DFT results

alpha-germanium(II) sulfide, applied [010]–[100] shear of +4.5%; BEEF-vdW; lowest zone-center optical phonon frequency (negative if imaginary): 26.56 cm^-1
CaPb2SnTe4 in P4/mmm; r2SCAN meta-GGA; lowest zone-center optical phonon frequency (negative if imaginary): -42.74 cm^-1
Co2AlSi in Fm-3m, biaxially strained by +0.8% in the (110) plane; MACE-MPA-0 (machine-learned potential); lowest zone-center optical phonon frequency (negative if imaginary): 221.6 cm^-1
ZnS in P3m1; Stillinger-Weber (force field); lowest zone-center optical phonon frequency (negative if imaginary): 23.77 cm^-1
TiV2Si2C5 in P3m1; r2SCAN meta-GGA; lowest zone-center optical phonon frequency (negative if imaginary): 77.16 cm^-1
BaLuTe2Br in P4/mmm; DFT-LDA; lowest zone-center optical phonon frequency (negative if imaginary): -38.37 cm^-1
BeMgCd2Te4 in P-42m, biaxially strained by +1.6% in the (001) plane; DFT (PBEsol); lowest zone-center optical phonon frequency (negative if imaginary): 37.51 cm^-1; average ε∞: 7.727; orientationally averaged refractive index in the long-wavelength limit: 2.780
BaZn3 in P4/mmm; r2SCAN meta-GGA; lowest zone-center optical phonon frequency (negative if imaginary): 72.20 cm^-1
antiperovskite Sc3InN, under uniaxial strain of -1.2% in the [110] direction; optB88-vdW; lowest zone-center optical phonon frequency (negative if imaginary): 146.0 cm^-1
RbNaTeCl6 in P312; r2SCAN meta-GGA; lowest zone-center optical phonon frequency (negative if imaginary): 20.49 cm^-1; average ε∞: 2.764; orientationally averaged refractive index in the long-wavelength limit: 1.663; double refraction (ne − no): -0.064
VW2 in I4/mmm, applied [001]–[110] shear of +1.5%; DFT (PBEsol); lowest zone-center optical phonon frequency (negative if imaginary): 165.5 cm^-1
Cd2ZnSe3 in I-4m2, pressurized to 6 GPa; DFT (PBEsol); lowest zone-center optical phonon frequency (negative if imaginary): 22.11 cm^-1; lattice thermal conductivity at 300 K, averaged over x, y and z: 1.629 W/mK; κ_lat ⊥ c at 300 K: 1.861 W/mK; κl,avg (300 K, no isotope scattering): 1.641 W/mK [expt.: Cd2ZnSe3 (alloy, P63mc) at ambient pressure: thermal conductivity = 2.449 W/(m K) (295 K, photopyroelectric diffusivity and effusivity)]
RuGe2 in C2/m; PET-MAD-S 1.6 (machine-learned potential); lowest zone-center optical phonon frequency (negative if imaginary): 103.7 cm^-1
Nb2TiC3 in C2/m; DFT (PBEsol); lowest zone-center optical phonon frequency (negative if imaginary): 168.2 cm^-1
Ga3BP3Sb in P3m1; DFT (PBEsol); lowest zone-center optical phonon frequency (negative if imaginary): 40.74 cm^-1
ZnGa2SeS3 in Cm; DFT (PBEsol); lowest zone-center optical phonon frequency (negative if imaginary): 92.20 cm^-1; average ε∞: 6.758; orientationally averaged refractive index in the long-wavelength limit: 2.600